## SmH3C3O6 (R3m, hexagonal axes, 39 atoms per cell, 293 K, diffraction)
Experimental results
cell volume V: 382.7 Å³